DFT results

Ag2InF6 (#136) by DFT-HSE06 -> max abs(m) in Ag atomic spheres 0.35 μB
Ba2SrSiO (P4/mmm) by r2SCAN+rVV10 -> spectral reflectance R(λ) at 450 nm 36 %, spectral reflectance R(λ) at 550 nm 37 %, spectral reflectance R(λ) at 633 nm 36 %, spectral reflectance R(λ) at 650 nm 37 %
orthorhombic CrB by MGGAC -> near-Fermi-level density of states (DOS, window half-width ≈ 0.2 eV) 0.607 states/eV per atom, ⟨v_F⟩ 3.565 10⁵ m/s
KGd2CuSe4 (Cmcm) by r2SCAN+rVV10 -> compression modulus 50 GPa
InGaIrO6 (#163), at 600 K by DFT-r2SCAN -> frequency below which phonons contribute 50% of κ_L 64 cm^-1, frequency below which phonons contribute 90% of κ_L 144 cm^-1
1T-HfSe2, at 600 K by r2SCAN+rVV10 -> lattice thermal conductivity κ_L in the a direction 5.4 W/m·K, LTC along the b-axis 5.4 W/m·K, c-axis lattice thermal conductivity 1.1 W/m·K
Bi2TeSe2 (#160), positive charge carriers (holes) by r2SCAN+SOC (remark: The undoped crystal's own electrons and holes change the coefficient by 10 μV/K or more up to 10¹⁸ per cm³ at 300 K, up to 10¹⁹ at 600 K and up to 10²⁰ at 900 K, and the second set's often at heavier doping and lower temperature too. Those values, of which some even have their sign reversed, hang on the gap, and on giving electrons and holes the same relaxation time. r2SCAN usually makes a gap too narrow. HSE06 gives these bands a gap of 0.05 eV) -> thermoelectric power (TEP) at 900 K with doping of 1e+20 per cubic centimetre 219 uV/K, thermoelectric power (TEP) at 900 K with doping of 1e+21 per cubic centimetre 135 uV/K
alpha-GaF3 by DFT-r2SCAN -> energy of cohesion 4.23 eV/atom; vs expt.: cohesive energy = 4.35 eV per atom (heats of formation)
ordered GaP0.5As0.5 (#31), on the lattice of In2PAs by HISS -> calculated band gap E_g 0.37 eV; vs expt.: unstrained GaP0.5As0.5 (alloy, F-43m): band gap = 2.0 eV (300 K)
CaPd8Ga4 (#139) by DFT-r2SCAN -> color coordinate L* 79, a* value 1, CIELAB b* 2, CIELAB chroma C* 2
NaAuBr4·2H2O (#62) by DFT-HSE06 -> calculated band gap E_g 1.90 eV
2H-Si, at 600 K by DFT-r2SCAN -> 50% quantile of the κ_L-weighted phonon frequency distribution for a 100 nm grain size 163 cm^-1, 90% quantile of the κ_L-weighted phonon frequency distribution for a 100 nm grain size 336 cm^-1
Zr4SnSi (P4/mcc) by DFT-r2SCAN -> unscreened Drude plasma energy 3.04 eV, smallest eigenvalue of the unscreened plasma frequency tensor 2.42 eV, lowest plasmon energy 16.58 eV, solar absorptance of an opaque sample 45 %, daylight transmittance of a 10 nm film 27 %, spectral width of the hyperbolic regime 0.00 eV
LiLa2FeO6 (#148), indium on the iron site, 1 in 4 by PBEsol+U (remark: not the ground state) -> calculated maximum gap around the Fermi energy 0.959 eV, calculated energy gap between occupied and unoccupied states 0.000 eV
La2CuN3 (#71) by DFT-r2SCAN -> atomic volume 15.0 Å3/atom
AsS2 (#194) by r2SCAN+D3(BJ) -> near-Fermi-level density of states (DOS, window half-width ≈ 0.2 eV) 0.519 states/eV per atom, ΔE relative to C2/m 401.6 meV/atom
Zr2Ni3PtSi4 (#115) by DFT-r2SCAN -> interband imaginary permittivity ε″ at 0.5 eV 36, interband imaginary permittivity ε″ at 0.75 eV 28, interband imaginary permittivity ε″ at 1 eV 24, interband imaginary permittivity ε″ at 1.25 eV 22, interband imaginary permittivity ε″ at 1.5 eV 19, interband imaginary permittivity ε″ at 2 eV 20
BaCoO3 (C2/m), (11-1) surface by DFT-r2SCAN -> DFT-r2SCAN adsorption energy of atomic chlorine -0.21 eV
RbAsO2 (#57), neutral interstitial lithium, 32-atom cell, from the pure elements by DFT-r2SCAN -> defect formation enthalpy ΔH_f 1.07 eV
La2GaSi2 (#12) by DFT-r2SCAN -> C46 5.4 GPa
Zr8C3O2 (#12) by DFT-r2SCAN -> shear modulus of elasticity 95 GPa, Young's modulus E 239 GPa
Rb2Cr2O7 (#2) by DFT-r2SCAN -> E_form -2.03 eV/atom
ordered HgSe0.6Te0.4 (#44), at 1 GPa by DFT-r2SCAN -> lattice constant a 4.466 Å, unit cell dimension b 22.30 Å, lattice parameter c 6.276 Å, calculated density 7.942 g/cm³, ⟨d_NN⟩ 2.685 Å, minimum first-shell distance around Hg 2.647 Å
PmScSiO5 (#15) by r2SCAN+rVV10 (remark: 4f levels left out) -> calculated E_g (direct) 5.05 eV
YTi2Ga2 (I4/mmm) by DFT-r2SCAN -> real part ε_1 of the complex permittivity for 633 nm light 0.96, imaginary part of the dielectric constant at a wavelength of 633 nm 13
Pb6SSe5 (C2/m) by DFT-HSE06 -> calculated band gap E_g 0.71 eV
Sc5RhCu4 (#123) by DFT-r2SCAN -> compression modulus 104 GPa
iodargyrite (AgI) by r2SCAN+rVV10 and r2SCAN -> most intense Raman peak 111 cm^-1, area percentage of the strongest Raman peak 45, absolute Raman efficiency of the dominant peak 520 ×10⁻⁹ per cm per sr, combined scattering efficiency of all Raman-active modes 1200 ×10⁻⁹ per cm per sr, average electronic contribution to the dielectric constant 4.67; vs expt.: electronic permittivity = 4.2 (β (wurtzite))
Mg3NiSc4 (#229) by BEEF-vdW -> atomic volume 21.1 Å3/atom
Y3Au3Sb4 (#220) by HSE06+SOC -> intrinsic Seebeck coefficient at 600 K -476 uV/K, intrinsic Seebeck coefficient at 900 K -345 uV/K
ZnInGaO4 (Cmcm), Mg on Ga's site, in the growth that favours it most by r2SCAN with HSE06 band edges (remark: further charges may be stable) -> formation energy in the 0 charge state with the Fermi level at the valence band maximum 1.36 eV, formation energy in the -1 charge state with the Fermi level at the valence band maximum 2.63 eV
VSbO5 (#19) by r2SCAN+U -> calculated density 3.93 g/cm³, ΔE vs. competing phases -29 meV/atom